r²SCAN gives MnNiAs (P63/mmc) a largest local moment of 4.11 Bohr magnetons, a saturation magnetisation μ_0M_s of 1.10 T, a spin polarization ratio at the Fermi energy (absolute value) of 54 % and an energetic preference for ferromagnetism over the lowest-lying alternative ordering of 7 meV per magnetic atom. r2SCAN+U+rVV10 gives MnFeBr4 (P21212) a largest local moment of 4.53 Bohr magnetons, a saturation magnetisation μ_0M_s of 0.00 T and an energetic preference for ferromagnetism over the lowest-lying alternative ordering of -32 meV per magnetic atom. r2SCAN+U predicts that Li2CrMoO4 (Imma) has a largest local moment of 2.45 Bohr magnetons, a saturation magnetisation μ_0M_s of 0.00 T and an energetic preference for ferromagnetism over the lowest-lying alternative ordering of -151 meV per magnetic atom. r2SCAN+U gives KTi2F6 (P4/nmm) a largest local moment of 1.32 Bohr magnetons, a saturation magnetisation μ_0M_s of 0.26 T and an energetic preference for ferromagnetism over the lowest-lying alternative ordering of 5 meV per magnetic atom. r2SCAN+U predicts that Ba2FeMoO6 (I4/mmm) has a largest local moment of 3.47 Bohr magnetons, a saturation magnetisation μ_0M_s of 0.00 T and an energetic preference for ferromagnetism over the lowest-lying alternative ordering of -12 meV per magnetic atom. Experiment gives it an ordered moment of 0.38 μB (tetragonal double perovskite, for Fe, 290 K, at room temperature, not the low-temperature moment, neutron diffraction). Experiment gives Ba2FeMoO6 (Fm-3m) a saturation moment per atom of 0.372 μB (polycrystal, 10 K, SQUID magnetometry). r2SCAN+U gives TlSr2NiO5 (Ima2) a largest local moment of 1.84 Bohr magnetons, a saturation magnetisation μ_0M_s of 0.00 T and an energetic preference for ferromagnetism over the lowest-lying alternative ordering of -70.8 meV per magnetic atom. r²SCAN gives pseudo-hollandite RbCr5Se8 a largest local moment of 2.95 Bohr magnetons, a saturation magnetisation μ_0M_s of 0.57 T and an energetic preference for ferromagnetism over the lowest-lying alternative ordering of 2 meV per magnetic atom. r2SCAN+U predicts that Fe2SiO4 (P21/m) has a largest local moment of 3.45 Bohr magnetons, a saturation magnetisation μ_0M_s of 0.00 T and an energetic preference for ferromagnetism over the lowest-lying alternative ordering of -26 meV per magnetic atom. In the lab, Fe2SiO4 (fayalite, Pnma) shows an ordered moment of 3.83 μB (for Fe, 35 K, M2 site, neutron diffraction). r²SCAN gives MoP2O7 (P21) a largest local moment of 1.10 Bohr magnetons, a saturation magnetisation μ_0M_s of 0.17 T and an energetic preference for ferromagnetism over the lowest-lying alternative ordering of 2 meV per magnetic atom. r2SCAN+U predicts that Ba3VO3(BO3) (P21) has a largest local moment of 1.27 Bohr magnetons and a saturation magnetisation μ_0M_s of 0.00 T. r²SCAN gives double perovskite Ba2DyMoO6 (remark: 4f moments left out) a largest local moment of 0.53 Bohr magnetons, a saturation magnetisation μ_0M_s of 0.08 T, a spin polarization ratio at the Fermi energy (absolute value) of 100 % and an energetic preference for ferromagnetism over the lowest-lying alternative ordering of 18 meV per magnetic atom. r²SCAN gives KFe2N2 (I4/mmm) a largest local moment of 2.39 Bohr magnetons, a saturation magnetisation μ_0M_s of 0.00 T, a spin polarization ratio at the Fermi energy (absolute value) of 0.0 % and an energetic preference for ferromagnetism over the lowest-lying alternative ordering of -269 meV per magnetic atom. GGA-PBE predicts that Y2CoAg (Fm-3m) has a largest local moment of 0.78 Bohr magnetons, a saturation magnetisation μ_0M_s of 0.05 T, a spin polarization ratio at the Fermi energy (absolute value) of 2 % and an energetic preference for ferromagnetism over the lowest-lying alternative ordering of 25.8 meV per magnetic atom. r²SCAN gives SrMnHf2O6 (Pmc21) a largest local moment of 4.05 Bohr magnetons, a saturation magnetisation μ_0M_s of 0.00 T and an energetic preference for ferromagnetism over the lowest-lying alternative ordering of -14 meV per magnetic atom. r2SCAN+U predicts that RbMnOCl2 (I4/mcm) has a largest local moment of 3.13 Bohr magnetons and a saturation magnetisation μ_0M_s of 0.00 T. GGA-PBE gives NiCN2 (P63/mmc) a largest local moment of 1.21 Bohr magnetons, a saturation magnetisation μ_0M_s of 0.00 T and an energetic preference for ferromagnetism over the lowest-lying alternative ordering of -216 meV per magnetic atom. r2SCAN+U gives KBaMo2O6 (I-4m2) a largest local moment of 1.03 Bohr magnetons, a saturation magnetisation μ_0M_s of 0.00 T and an energetic preference for ferromagnetism over the lowest-lying alternative ordering of -48.1 meV per magnetic atom. r2SCAN+rVV10 gives CsNiI3 (Pm-3m) a largest local moment of 1.31 Bohr magnetons, a saturation magnetisation μ_0M_s of 0.00 T and an energetic preference for ferromagnetism over the lowest-lying alternative ordering of -274 meV per magnetic atom. r2SCAN+U gives Mg3NiMn2O6 (P-3m1) a largest local moment of 4.25 Bohr magnetons, a saturation magnetisation μ_0M_s of 0.00 T and an energetic preference for ferromagnetism over the lowest-lying alternative ordering of -74 meV per magnetic atom. r2SCAN+rVV10 gives UPtSn (F-43m) a largest local moment of 1.99 Bohr magnetons, a saturation magnetisation μ_0M_s of 0.00 T and an energetic preference for ferromagnetism over the lowest-lying alternative ordering of -39 meV per magnetic atom. GGA-PBE gives CrV2O6 (P42/mnm) a largest local moment of 2.08 Bohr magnetons, a saturation magnetisation μ_0M_s of 0.52 T, a spin polarization ratio at the Fermi energy (absolute value) of 100 % and an energetic preference for ferromagnetism over the lowest-lying alternative ordering of 16 meV per magnetic atom. GGA-PBE gives U3IrPt2Sn3 (P-62m) a largest local moment of 2.25 Bohr magnetons, a saturation magnetisation μ_0M_s of 0.47 T, a spin polarization ratio at the Fermi energy (absolute value) of 87 % and an energetic preference for ferromagnetism over the lowest-lying alternative ordering of 38 meV per magnetic atom. r2SCAN+U predicts that Li3MnOF3 (P4/mmm) has a largest local moment of 4.14 Bohr magnetons, a saturation magnetisation μ_0M_s of 0.00 T and an energetic preference for ferromagnetism over the lowest-lying alternative ordering of -80 meV per magnetic atom. r²SCAN gives MnRuIrSb (F-43m) a largest local moment of 3.91 Bohr magnetons, a saturation magnetisation μ_0M_s of 0.95 T, a spin polarization ratio at the Fermi energy (absolute value) of 97 % and an energetic preference for ferromagnetism over the lowest-lying alternative ordering of 100 meV per magnetic atom.